Values from experiment

formula	unit cell volume (lab-measured)
NaCrF4 (P21/c, 24 atoms per cell, diffraction)	303.8 Å³, or 12.66 Å³ per atom
Fe2O3 (α, R-3c, hexagonal axes, 30 atoms per cell, 298 K)	301.8 Å³, or 10.06 Å³ per atom
BaSb2S4 (P21/c, 56 atoms per cell, diffraction)	1489 Å³, or 26.58 Å³ per atom
LiIn (NaTl type, Fd-3m, Z = 8, 300 K)	313.3 Å³, or 19.58 Å³ per atom
BH7C5NClO2 (Pc, 34 atoms per cell, 293 K, diffraction)	361.9 Å³, or 10.64 Å³ per atom
PdF3 (R-3c, hexagonal axes, Z = 6, diffraction)	306.7 Å³, or 12.78 Å³ per atom
KMnF3 (Pm-3m, Z = 1, 190 K, diffraction)	73.3 Å³, or 14.66 Å³ per atom
K3Na4Si3BF22 (Imm2, Z = 2, diffraction)	866.7 Å³, or 13.13 Å³ per atom
Cs2NaFeF6 (Fm-3m, 40 atoms per cell, diffraction)	667.4 Å³, or 16.68 Å³ per atom
Gd5(GeSb)2 (Cmce, 36 atoms per cell)	966.4 Å³, or 26.84 Å³ per atom
MgCO3 (magnesite, R-3c, hexagonal axes, Z = 6, single crystal, hydrothermal synthetic crystal)	279.7 Å³, or 9.32 Å³ per atom
Bi2Pd (β, I4/mmm, Z = 2)	146.7 Å³, or 24.46 Å³ per atom
YbO (NaCl type, Fm-3m, 8 atoms per cell, 298 K)	114.8 Å³, or 14.35 Å³ per atom
LiFePO4 (Pnma, Z = 4, diffraction)	291.4 Å³, or 10.41 Å³ per atom
MgS (NaCl type, Fm-3m, Z = 4, 298 K)	140.8 Å³, or 17.59 Å³ per atom
TmFe4Cu3O12 (Im-3, Z = 2, 300 K, diffraction)	390.5 Å³, or 9.76 Å³ per atom
H24PdN8Cl2 (P21/c, Z = 2, 123 K, diffraction)	668.9 Å³, or 9.56 Å³ per atom
C12H8Br2S (Pc, 46 atoms per cell, 100 K, diffraction)	571.9 Å³, or 12.43 Å³ per atom
CsAg5Te3 (P42/mnm, Z = 4, diffraction)	990.4 Å³, or 27.51 Å³ per atom
LiF (NaCl type, Fm-3m, 8 atoms per cell)	63.52 Å³, or 7.94 Å³ per atom
Rb4LiH3Se4O16 (P41, Z = 4, diffraction)	1844 Å³, or 16.47 Å³ per atom
Ba2InUO6 (Fm-3m, 40 atoms per cell, experimental value quoted from Galasso)	618.5 Å³, or 15.46 Å³ per atom
K2Te (cF12, Fm-3m, Z = 4)	545.3 Å³, or 45.44 Å³ per atom
PbBi4Te4S3 (clogauite-12H, P-3m1, 12 atoms per cell)	372.3 Å³, or 31.02 Å³ per atom